DFT results

crystal & symmetry & case & functional & remark & result & expt. \\
\hline
ordered CsSbS$_{0.5}$TeSe$_{0.5}$ & P1, no. 1 & - & TPSSh & - & theoretical band gap 2.0 eV & - \\
YMgGa & P$\bar{6}$2m, no. 189 & - & r2SCAN & - & energy of formation -0.6 eV/atom & - \\
Fr$_2$Cu$_3$NiF$_{10}$ & P$\bar{1}$, no. 2 & - & r2SCAN+U & - & site moments (Ni) -1.72 μB & - \\
LaNdS$_2$F$_2$ & P4mm, no. 99 & - & HSE06 & 4f levels left out & theoretical least direct gap 2.28 eV & - \\
ordered Zn$_{0.375}$Hg$_{0.625}$Se$_{0.5}$Te$_{0.5}$ & Cm, no. 8 & P1 order with 58% unlike pairs & PET-MAD-S 1.6 (machine-learned potential) & - & volume 30 Å³/atom & - \\
La$_2$Ir$_2$CuSi$_3$ & Amm2, no. 38 & - & r2SCAN & - & mean Bader basin volume (La) 20.9 Å³; mean Bader basin volume (Ir) 21.4 Å³; mean Bader basin volume (Cu) 17.9 Å³; mean Bader basin volume (Si) 16.0 Å³ & - \\
CAsON2S2F5 & P21/c & - & r2SCAN & - & energy of formation -1.2 eV/atom & - \\
PrScO3 & Pnma & - & DD-RSH-CAM & 4f levels left out & theoretical excess of the least direct gap over the band gap by DD-RSH-CAM 0.00 eV & - \\
NaScAt4 & P2/m & - & r2SCAN & - & r2SCAN gap without the coupling 1.51 eV & - \\
TlCuPO$_4$ & C2/c, no. 15 & at 600 K & r2SCAN & - & median free path (heat carriers) 1.1 nm; median speed (heat carriers) 1.5 km/s; median lifetime (heat carriers) 0.76 ps & - \\
dibasic strontium phosphate (SrHPO$_4$) & P2$_1$2$_1$2$_1$, no. 19 & - & HSE06 & - & theoretical band gap 7.1 eV & - \\
Pd$_2$Cu$_3$ & C2/m, no. 12 & - & r2SCAN & metallic, and in good metals electrons carry most of the heat & electronic thermal conductivity by Wiedemann Franz at 300 K 260 W/(m K); bulk over shear modulus 3.48; longitudinal sound speed 4.78 km/s; transverse sound speed 2.18 km/s; mean sound speed 2.46 km/s; Debye temperature 312 K; minimum lattice thermal conductivity 0.92 W/(m K) & - \\
ordered W$_{0.25}$Mo$_{0.75}$C & P$\bar{6}$m2, no. 187 & - & PET-OMAD-S (machine-learned potential) & without LO-TO splitting & top optical phonon 678 cm-1 & - \\
GaAlO3 & Pna21 & - & r2SCAN & - & volume 10 Å³/atom & - \\
Be2Zn3Se3TeS & Cm & - & PET-OMat-S (machine-learned potential) & - & lowest optical phonon at the zone centre (negative if imaginary) 62.38 cm⁻¹ & - \\
MgTi$_2$Pt$_2$ & P4/mbm, no. 127 & - & r2SCAN & - & interband ε2 (3 eV) 11; interband ε2 (5 eV) 13 & - \\
Fr$_2$AgMoCl$_6$ & Fm$\bar{3}$m, no. 225 & - & r2SCAN+U+rVV10 & - & theoretical band gap 2.7 eV & - \\
TlCoPuS$_3$ & P2$_1$/m, no. 11 & - & r2SCAN & - & energy above hull 55 meV/atom; cohesive energy 4.30 eV/atom; density 6.56 g/cm³; formation energy with spin-orbit coupling -1.120 eV/atom & - \\
ordered Mo$_{0.75}$W$_{0.25}$Te$_2$ & Imm2, no. 44 & -2.4% uniaxial strain along [100], other dimensions held & rev-vdW-DF2 & - & uniaxial stress, positive in tension -3.407 GPa & - \\
cadmium diphosphide (CdP$_2$) & I4$_1$22, no. 98 & - & DD-r2SCANH & - & theoretical smallest direct gap 2.189 eV & CdP2 (P43212): band gap = 2.02 eV (single crystal, 293 K) \\
HgMgSe2 & Cm & at 4 GPa & PBEsol & - & lowest optical phonon at the zone centre (negative if imaginary) 12.08 cm⁻¹ & - \\
ordered Cs$_{0.2}$K$_{0.8}$H & C2/m, no. 12 & -0.5% biaxial strain in the (001) plane & r2SCAN & - & lowest optical phonon at the zone centre (negative if imaginary) 45.47 cm⁻¹; mean electronic relative permittivity 2.675; long-wavelength refractive index (mean over directions) 1.635 & - \\
(ZrO$_2$)$_{0.75}$(Y$_2$O$_3$)$_{0.25}$ glass & - & - & r2SCAN with HSE06's shift & a learned potential made the glass & theoretical Tauc gap 5.171 eV; refractive index at 633 nm 2.107 & - \\
ordered CuIn$_{0.5}$Ga$_{0.5}$O$_2$ & P$\bar{3}$m1, no. 164 & - & r2SCAN & without LO-TO splitting & top optical phonon 739 cm-1 & - \\
LaInAl & P$\bar{6}$m2, no. 187 & - & r2SCAN & - & resistivity times mean free path along worst axis 26.2 ×10⁻¹⁶ Ω m² & - \\
CuAu-type NiPt(201) surface & - & - & r2SCAN & - & surface energy 2.0 J/m2 & - \\
CaTi$_2$SnO$_6$ & Amm2, no. 38 & - & r2SCAN & - & largest longitudinal e 1.79 C/m²; largest longitudinal d 21.9 pC/N; largest shear d 32.5 pC/N; size of hydrostatic d 17.2 pC/N; largest longitudinal g 160 mV m/N; largest thickness coupling k2 20.1 % & - \\
Y$_2$Co$_2$Cu & C2/c, no. 15 & - & r2SCAN & - & plasma frequency 2.53 eV; rms Fermi velocity 2.97 ×10⁵ m/s; resistivity times mean free path 24.3 ×10⁻¹⁶ Ω m²; lowest plasma frequency 2.01 eV; highest plasma frequency 2.78 eV; resistivity times mean free path along best axis 20.3 ×10⁻¹⁶ Ω m² & - \\
cubic PbTiO$_3$ (110) on a Bi$_2$Te$_3$ (0001) substrate & - & - & r2SCAN+rVV10 & - & work of separation 0.29 J/m²; shortest distance across 3.28 Å & - \\
MnRhNiIn & Pmmm, no. 47 & - & SevenNet-0 (machine-learned potential) & without LO-TO splitting & top optical phonon 221 cm-1 & - \\
Hf4CrZn3 & P4/mmm & - & r2SCAN & - & volume 18 Å³/atom & - \\
Y$_2$CrCo$_3$ & R$\bar{3}$m, no. 166 & double counting: fixed, bands: pbesol, kelvin: 600 & PBEsol+DMFT at 600 K with a fixed double counting, paramagnetic & - & paramagnet's gap by DMFT 0.0 eV; mass enhancement by DMFT 1.56; electronic heat capacity coefficient γ by DMFT, per formula unit 18.7 mJ/(mol K²); paramagnet's largest lasting local moment along one axis by DMFT 0.99 μB; largest instantaneous local moment along one axis by DMFT 2.32 μB & - \\